Boltzmann equation in r2SCAN+rVV10 predicts that Zn2SiTe4 (I-4) (temperature: 300) has a direction-averaged lattice contribution to the thermal conductivity at 300 K from Boltzmann transport theory at the r2SCAN level of 5.41 W/m-K, a worst-direction phonon thermal conductivity k$_{ph}$ at 300 K (Boltzmann transport, r2SCAN) of 4.07 W/m-K, a r2SCAN Boltzmann-transport lattice thermal conductivity anisotropy (highest/lowest direction) at 300 K of 1.49 and a mode-averaged phonon linewidth normalized by frequency at 300 K in r2SCAN with van der Waals corrections of 0.8 %.

Measurements on MgSiN2 (Pna21) find a thermal conductivity of 23 W/(m K) (polycrystal, 300 K). Boltzmann equation in r2SCAN+rVV10 gives chalcopyrite MgSiN2 (I-42d) (temperature: 300) a direction-averaged lattice contribution to the thermal conductivity at 300 K from Boltzmann transport theory at the r2SCAN level of 64.50 W/m-K, a vdW-corrected r2SCAN phonon thermal conductivity κ$_{ph}$ in the direction of poorest heat conduction at 300 K of 59.4 W/m-K, a r2SCAN Boltzmann-transport lattice thermal conductivity anisotropy (highest/lowest direction) at 300 K of 1.13, an average frequency-normalised phonon linewidth at 300 K (Boltzmann transport, r2SCAN) of 0.36 % and a relative coherence contribution to the lattice thermal conductivity at 300 K (BTE, r2SCAN) of 0.53 %.